DFT results

According to r2SCAN, Sc2Mg3Cu4 [P-3m1] (remark: metallic, and in good metals electrons carry most of the heat) has a ratio of bulk to shear moduli (K/G) of 2.16, a P-wave velocity VP of 5.20 km/s, a transverse wave speed cT of 2.79 km/s, a mean sound speed of 3.11 km/s, a θD of 363 K and an amorphous limit of the lattice thermal conductivity of 0.92 W/(m·K). At the r2SCAN level, LuPtP (lutetium platinum phosphide) [P-6m2, #187] (remark: metallic, and in good metals electrons carry most of the heat) shows a ratio of bulk to shear moduli (K/G) of 2.98, a P-wave velocity VP of 4.13 km/s, a transverse wave speed cT of 1.99 km/s, a mean sound speed of 2.23 km/s, a θD of 253 K and an amorphous limit of the lattice thermal conductivity of 0.65 W/(m·K). According to r²SCAN+rVV10, La4GaBiN (lanthanum gallium bismuth nitride) [Cmcm, #63] (remark: metallic, and in good metals electrons carry most of the heat) has a ratio of bulk to shear moduli (K/G) of 2.39, a P-wave velocity VP of 3.67 km/s, a transverse wave speed cT of 1.90 km/s, a mean sound speed of 2.13 km/s, a θD of 205 K and an amorphous limit of the lattice thermal conductivity of 0.44 W/(m·K). At the r²SCAN+rVV10 level, C7H16F3NO3S [P-1, #2] shows a ratio of bulk to shear moduli (K/G) of 2.16, a P-wave velocity VP of 3.34 km/s, a transverse wave speed cT of 1.79 km/s, a mean sound speed of 2.00 km/s, a θD of 284 K and an amorphous limit of the lattice thermal conductivity of 0.88 W/(m·K). At the r2SCAN level, Sc6Zn5Ge (scandium zinc germanide) [Cmmm, #65] (remark: metallic, and in good metals electrons carry most of the heat) shows a ratio of bulk to shear moduli (K/G) of 1.75, a P-wave velocity VP of 5.44 km/s, a transverse wave speed cT of 3.10 km/s, a mean sound speed of 3.44 km/s, a θD of 388 K and an amorphous limit of the lattice thermal conductivity of 0.93 W/(m·K). According to r2SCAN, the Zr-Cu-In-Ga compound ZrCuInGa [Pmmm, #47] (remark: metallic, and in good metals electrons carry most of the heat) has a ratio of bulk to shear moduli (K/G) of 1.73, a P-wave velocity VP of 4.96 km/s, a transverse wave speed cT of 2.84 km/s, a mean sound speed of 3.15 km/s, a θD of 360 K and an amorphous limit of the lattice thermal conductivity of 0.87 W/(m·K). At the r2SCAN level, the Tm-Co-Ga compound Tm6Co2Ga [Immm, #71] (remark: metallic, and in good metals electrons carry most of the heat) shows a ratio of bulk to shear moduli (K/G) of 1.83, a P-wave velocity VP of 3.34 km/s, a transverse wave speed cT of 1.88 km/s, a mean sound speed of 2.09 km/s, a θD of 220 K and an amorphous limit of the lattice thermal conductivity of 0.49 W/(m·K). At the r²SCAN+rVV10 level, β′-As2Te3 [P21/m] shows a ratio of bulk to shear moduli (K/G) of 1.25, a P-wave velocity VP of 2.91 km/s, a transverse wave speed cT of 1.81 km/s, a mean sound speed of 1.99 km/s, a θD of 194 K and an amorphous limit of the lattice thermal conductivity of 0.39 W/(m·K). As measured, As2Te3 (C2/m) has a transverse speed of sound of 1 km/s (single crystal) and a Debye temperature of 179 K (polycrystal, calorimetric, low-temperature specific heat). As measured, As2Te3 (amorphous) has a longitudinal speed of sound of 1.6 km/s (295 K, stress wave across film thickness, picosecond pump-probe). According to r2SCAN, X1-LSO has a ratio of bulk to shear moduli (K/G) of 2.17, a P-wave velocity VP of 5.05 km/s, a transverse wave speed cT of 2.70 km/s, a mean sound speed of 3.01 km/s, a θD of 390 K and an amorphous limit of the lattice thermal conductivity of 1.1 W/(m·K). At the r2SCAN level, Sc2Ir2O7 (scandium iridium oxide) [Fd-3m, #227] shows a ratio of bulk to shear moduli (K/G) of 2.31, a P-wave velocity VP of 6.65 km/s, a transverse wave speed cT of 3.48 km/s, a mean sound speed of 3.90 km/s, a θD of 524 K and an amorphous limit of the lattice thermal conductivity of 1.5 W/(m·K). At the r2SCAN level, La2CuN (lanthanum copper nitride) [Cmcm, #63] (remark: metallic, and in good metals electrons carry most of the heat) shows a ratio of bulk to shear moduli (K/G) of 2.48, a P-wave velocity VP of 4.06 km/s, a transverse wave speed cT of 2.08 km/s, a mean sound speed of 2.33 km/s, a θD of 250 K and an amorphous limit of the lattice thermal conductivity of 0.59 W/(m·K). At the r2SCAN level, Cs2Al2O9P2 [P-1, #2] shows a ratio of bulk to shear moduli (K/G) of 1.58, a P-wave velocity VP of 4.11 km/s, a transverse wave speed cT of 2.41 km/s, a mean sound speed of 2.67 km/s, a θD of 310 K and an amorphous limit of the lattice thermal conductivity of 0.76 W/(m·K). According to r²SCAN+U+rVV10, TiSe2O5 [C2/c] has a ratio of bulk to shear moduli (K/G) of 1.55, a P-wave velocity VP of 4.44 km/s, a transverse wave speed cT of 2.61 km/s, a mean sound speed of 2.89 km/s, a θD of 359 K and an amorphous limit of the lattice thermal conductivity of 0.93 W/(m·K). According to r2SCAN, Ca3Ni6PtC2 (calcium nickel platinum carbide) [R-3m, #166] (remark: metallic, and in good metals electrons carry most of the heat) has a ratio of bulk to shear moduli (K/G) of 2.27, a P-wave velocity VP of 5.32 km/s, a transverse wave speed cT of 2.80 km/s, a mean sound speed of 3.14 km/s, a θD of 393 K and an amorphous limit of the lattice thermal conductivity of 1.1 W/(m·K). At the r2SCAN level, BaIr2Zn [R3m] (remark: metallic, and in good metals electrons carry most of the heat) shows a ratio of bulk to shear moduli (K/G) of 2.70, a P-wave velocity VP of 3.64 km/s, a transverse wave speed cT of 1.81 km/s, a mean sound speed of 2.03 km/s, a θD of 211 K and an amorphous limit of the lattice thermal conductivity of 0.49 W/(m·K). According to r2SCAN, the Mn-Ni-Al compound Mn3NiAl4 [P4/mmm, #123] (remark: metallic, and in good metals electrons carry most of the heat) has a ratio of bulk to shear moduli (K/G) of 1.26, a P-wave velocity VP of 6.40 km/s, a transverse wave speed cT of 3.97 km/s, a mean sound speed of 4.38 km/s, a θD of 550 K and an amorphous limit of the lattice thermal conductivity of 1.4 W/(m·K). At the r2SCAN level, the Sr-Ca-Ga compound SrCa2Ga3 [Cmmm, #65] (remark: metallic, and in good metals electrons carry most of the heat) shows a ratio of bulk to shear moduli (K/G) of 1.55, a P-wave velocity VP of 4.21 km/s, a transverse wave speed cT of 2.48 km/s, a mean sound speed of 2.75 km/s, a θD of 277 K and an amorphous limit of the lattice thermal conductivity of 0.58 W/(m·K). At the r2SCAN level, Pb2HgF6 [Immm] shows a ratio of bulk to shear moduli (K/G) of 4.58, a P-wave velocity VP of 3.49 km/s, a transverse wave speed cT of 1.44 km/s, a mean sound speed of 1.63 km/s, a θD of 191 K and an amorphous limit of the lattice thermal conductivity of 0.55 W/(m·K). According to r2SCAN, Hf3Zr6O (hafnium zirconium oxide) [Cmc21, #36] (remark: metallic, and in good metals electrons carry most of the heat) has a ratio of bulk to shear moduli (K/G) of 1.90, a P-wave velocity VP of 4.72 km/s, a transverse wave speed cT of 2.62 km/s, a mean sound speed of 2.92 km/s, a θD of 315 K and an amorphous limit of the lattice thermal conductivity of 0.73 W/(m·K). At the r²SCAN+rVV10 level, Na6SnI8 (sodium tin iodide) [Fm-3m, #225] shows a ratio of bulk to shear moduli (K/G) of 1.72, a P-wave velocity VP of 2.69 km/s, a transverse wave speed cT of 1.54 km/s, a mean sound speed of 1.71 km/s, a θD of 156 K and an amorphous limit of the lattice thermal conductivity of 0.30 W/(m·K). According to r2SCAN, SrCu3O4 [P4/mmm] has a ratio of bulk to shear moduli (K/G) of 2.15, a P-wave velocity VP of 5.48 km/s, a transverse wave speed cT of 2.94 km/s, a mean sound speed of 3.28 km/s, a θD of 413 K and an amorphous limit of the lattice thermal conductivity of 1.1 W/(m·K). According to r2SCAN, Ti3FeRu4 [P4/mmm] (remark: metallic, and in good metals electrons carry most of the heat) has a ratio of bulk to shear moduli (K/G) of 1.99, a P-wave velocity VP of 6.56 km/s, a transverse wave speed cT of 3.60 km/s, a mean sound speed of 4.01 km/s, a θD of 494 K and an amorphous limit of the lattice thermal conductivity of 1.3 W/(m·K). According to r²SCAN+rVV10, the Ba-Ir-Au compound Ba8IrAu2 [C2/m, #12] (remark: metallic, and in good metals electrons carry most of the heat) has a ratio of bulk to shear moduli (K/G) of 2.27, a P-wave velocity VP of 1.97 km/s, a transverse wave speed cT of 1.04 km/s, a mean sound speed of 1.16 km/s, a θD of 94 K and an amorphous limit of the lattice thermal conductivity of 0.17 W/(m·K). At the r2SCAN level, InSr2O3F [P4/nmm, #129] shows a ratio of bulk to shear moduli (K/G) of 2.83, a P-wave velocity VP of 5.26 km/s, a transverse wave speed cT of 2.58 km/s, a mean sound speed of 2.89 km/s, a θD of 344 K and an amorphous limit of the lattice thermal conductivity of 0.92 W/(m·K).